Calculated properties

At the r2SCAN+U level, PtNiY2O6 in P2_1/c shows an Y 4d electron count per atom (filled states) of 1.2, a centroid of the occupied Y 4d PDOS (E_VBM = 0) of -3.85 eV, a Ni 3d electron count per atom (filled states) of 8.2, a centroid of the occupied Ni 3d PDOS (E_VBM = 0) of -3.25 eV, a Pt 5d electron count per atom (filled states) of 7.7 and a centroid of the occupied Pt 5d PDOS (E_VBM = 0) of -3.90 eV. According to r2SCAN+U, Na3LiMo2O6 in P-1 has a formation energy per atom of -2.05 eV atom⁻¹. According to vdW-DF2, the (100) surface plane of Zn2AuMn in I-4m2 (thickness t = 8.0 Å) has a net spin moment of 0.97 μ_B/atom. At the HSE level, MnCd2Rb3F9 in P-3m1 shows a calculated E_g of 3.64 eV. According to r²SCAN, InLa3S6 in P2_12_12 (remark: without LO-TO splitting) has a highest Γ-point phonon frequency of 368 cm^-1. According to r²SCAN, Ag2PdCa8 in C2/m has an electric field gradient (EFG) V_zz at palladium nuclei of -1.85 ×10²¹ V/m², an EFG asymmetry (Pd) of 0.98, a magnitude of C_Q(Pd) of 29.5 MHz, a highest-frequency Pd NQR line of 7.84 MHz, an electric field gradient (EFG) V_zz at silver nuclei of 0.62 ×10²¹ V/m² and an EFG asymmetry (Ag) of 0.81. At the GGA-PBEsol level, CoFeB2 in Amm2 shows a distance from cobalt to the furthest atom in its first coordination sphere of 2.115 Å. According to r²SCAN, V2Hf4C3S3 in C2/c has a density of electronic states at ε_F of 0.27 per eV per atom. At the r²SCAN level, YKHP3O10 in P-1 shows a vibrational frequency with the highest IR intensity of 2761 cm^-1, an IR intensity of the most intense mode of 4232 km/mol, an infrared intensity sum of 14640 km/mol and a highest LO frequency of the IR-active modes of 2836 cm^-1. According to r²SCAN, Pd5Se4 in P2_1/c has a formation energy per atom of -0.33 eV atom⁻¹. At the HISS level, a nanosheet of TiS3 in Cmcm (3L) shows a conduction band minimum below the vacuum level of 4.65 eV. At the r²SCAN level, Re3B in Cmcm shows an average volume per atom of 12.3 A^3/atom. Experimentally, Re3B (Cmcm) has a volume of 12.21 Å³/atom (diffraction). According to HSE, ordered Mg0.5Hg0.5O in R-3m has a calculated direct band gap of 3.63 eV and a calculated band gap including spin-orbit coupling of 3.03 eV. According to HSE, UNa2Te3 in C2/m has a calculated E_g of 0.00 eV. According to HSE, B incorporated on the Si sublattice (BSi) in wurtzite-stannite CdCu2SiSe4 (1/4 substitution) (remark: doubtful: it includes the strain energy of another functional's geometry) has a substitution energy E_sub of 1.84 eV. According to r2SCAN+rVV10, a foordite SnNb2O6(100)/hexagonal InGaO3(0001) junction has a work of separation W_sep of 1.09 J/m^2, a shortest interatomic distance across the interface of 1.84 Å and an interfacial dipole shift of -0.33 eV. At the HSE level, CrB-type ScSi in Cmcm shows a formation energy per atom of -0.86 eV atom⁻¹. According to r2SCAN+rVV10, α-SnS in Pnma has a Pugh's ratio B/G of 1.50, a longitudinal sound velocity of 3.48 km/s, a transverse sound velocity of 2.07 km/s, an average sound speed v_avg of 2.29 km/s, a Debye temperature θ_D of 235 K and a minimum lattice contribution to the thermal conductivity of 0.50 W/(m K). In experiments on it, the longitudinal speed of sound is 3715 m/s, or 3.715 km/s (ultrasonic pulse echo), the transverse speed of sound is 1701 m/s (ultrasonic pulse echo) and the Debye temperature is 270 K (orthorhombic, 80 K). At the r2SCAN+U level, Mn3Cr5O16 in Cm shows a net spin moment of 0.79 μ_B/atom. At the r²SCAN level, Mn3Ta2S8 in Pbam shows a density of electronic states at ε_F of 0.21 per eV per atom. At the r2SCAN+rVV10 level, a tetragonal Sr3Ti2O7(001)/cubic GaAs(110) junction, fit 2 shows a work of separation W_sep of 0.717 J/m^2, a shortest interatomic distance across the interface of 1.90 Å and an interfacial dipole shift of -3.05 eV. At the r²SCAN level, PdKBrF2 in Cmcm shows a minimum Pd–F interatomic distance of 1.99 Å, a minimum K–F interatomic distance of 2.65 Å and a minimum Pd–Br interatomic distance of 2.70 Å. According to r2SCAN+rVV10 shifted to the HSE06 gap, PbAc2At2 in R-3m has a long-wavelength refractive index of 3.30, an electronic dielectric constant of 10.9, a RI at 589 nm of 3.19, a long-wavelength birefringence of 0.617, a birefringence Δn at 589 nm of 0.571 and a photon energy at which the direct absorption coefficient reaches 1 μm⁻¹ of 0.87 eV. At the r2SCAN + SOC level, electrons in TbAgSe2 in I41md (remark: The undoped crystal's own electrons and holes change the coefficient by 10 μV/K or more up to 10¹⁸ per cm³ at 900 K, and the second set's often at heavier doping and lower temperature too. Those values hang on the gap, and on giving electrons and holes the same relaxation time. r2SCAN usually makes a gap too narrow. In the DFT code and without spin-orbit coupling, HSE06 gives these bands a gap of 1.43 eV) shows a thermopower at 900 K for a doping level of 1e+18 cm⁻³ of -486 uV/K, a thermopower at 900 K for a doping level of 1e+19 cm⁻³ of -319 uV/K, a thermopower at 900 K for a doping level of 1e+20 cm⁻³ of -189 uV/K and a thermopower at 900 K for a doping level of 1e+21 cm⁻³ of -138 uV/K. At the r²SCAN level, CaHfTeO6 in P-31c shows a m_h* (ab plane) of 5.5 m₀ and a hole mass parallel to the c-axis of 12 m₀. At the r²SCAN level, Al3Cr in I4/mmm shows a d_NN(Al–Al) of 2.72 Å and a minimum Cr–Al interatomic distance of 2.72 Å. According to r2SCAN+rVV10, Tl2Hg2Se2S in P-1 has a Tl 6s electron count per atom (filled states) of 1.9, a centroid of the occupied Tl 6s PDOS (E_VBM = 0) of -4.45 eV, a Tl 6p electron count per atom (filled states) of 1.1, a Hg 5d electron count per atom (filled states) of 9.9, a centroid of the occupied Hg 5d PDOS (E_VBM = 0) of -6.79 eV and a Se 4p electron count per atom (filled states) of 4.8. At the r²SCAN level, Sr2Hf7O16 in R-3 shows a mean Sr on-site force constant of 132 N/m, a mean Hf on-site force constant of 366 N/m and a mean O on-site force constant of 215 N/m. According to GGA-PBEsol, chalcopyrite GaLiSe2 has an electron band mass of 0.23 m₀. At the r2SCAN and r2SCAN+rVV10 level, DyAl3Cl12 in P3112 (remark: signs depend on the cell's orientation) shows an electronic contribution to the Pockels coefficient r41 of 0.00 pm/V and an electronic contribution to the Pockels coefficient r22 of 0.10 pm/V. At the r2SCAN+rVV10 level, C10H14F6N2O4V2 in P-1 shows a C 2p electron count per atom (filled states) of 2.5, a centroid of the occupied C 2p PDOS (E_VBM = 0) of -6.36 eV, an O 2p electron count per atom (filled states) of 4.8, a centroid of the occupied O 2p PDOS (E_VBM = 0) of -4.71 eV, a F 2p electron count per atom (filled states) of 5.6 and a centroid of the occupied F 2p PDOS (E_VBM = 0) of -4.92 eV. According to r2SCAN+rVV10 with HSE06 band edges, H at an interstitial site (H_i) in tungstenite (WS2) in P6_3/mmc has a ZPL for capture of a valence-band hole (initial charge state 0) of 0.98 eV and a reorganization energy for hole capture by the q = 0 defect of 0.58 eV.